Calculated properties

reedmergnerite (NaSi3BO8) was studied in RPBE, where its mean atomic volume equals 12.3 Å3/atom. Experimentally, it has a volume of 11.33 Å³/atom (diffraction).
Within DFT-r2SCAN, Mg2Rh3In5 (space group #15) is found to have a mean atomic volume of 19.7 Å3/atom.
Within DFT-r2SCAN, CaMgAg2 (space group #166) is found to have a plasma frequency of 6.51 eV, a root-mean-square Fermi velocity of 9.11 ×10⁵ m/s, a product of resistivity and mean free path of 11.0 ×10⁻¹⁶ Ω m², a lowest Drude plasma frequency of 5.19 eV, a largest intraband plasma frequency of 7.08 eV and a ρ_0λ along the best axis of 9.51 ×10⁻¹⁶ Ω m².
Within DFT-r2SCAN, Ru6ZnP4 (space group #187) is found to have a formation enthalpy of -0.48 eV per atom.